Computed values

Experiment gives Sn4Ni3 (C2/m) a shear modulus of 50 GPa (293 K, from Young's modulus and Poisson's ratio measured in compression), a Young's modulus of 133.3 GPa (298 K) and a Poisson's ratio of 0.33 (298 K). At the LAK level, Sn4Ni3 [C2/m, No. 12] shows an isotropic shear modulus of 49.0 GPa, an isotropic Young's modulus of 125 GPa, an isotropic Poisson's ratio of 0.277, an elastic constant C11 of 174 GPa, an elastic constant C12 of 55.4 GPa and an elastic constant C13 of 55.8 GPa.
At the r2SCAN+rVV10 level, HgGa4Sb4Se [R3m] shows a mean Bader charge (Hg) of 0.25 e, a mean Bader charge (Ga) of 0.42 e, a mean Bader charge (Sb) of -0.33 e and a mean Bader charge (Se) of -0.60 e.